DFT results

Compound  Space group  Case  Theory  Volume per atom [Å³/atom]  expt.
trirutile ZnTa$_{2}$O$_{6}$  -  -  HSEsol  11.2  ZnTa2O6 (Pbcn): volume = 11.32 Å³/atom (diffraction)
Fe2Al5Ge3  R-3m  -  r²SCAN  17.1  -
Ni1 Pt3 Y4  Pmm2, No. 25  -  r²SCAN  21.7  -
Cd32 S8 Se23 Sn1  Cm, No. 8  spin-paired calculation  HSEsol  27.2  -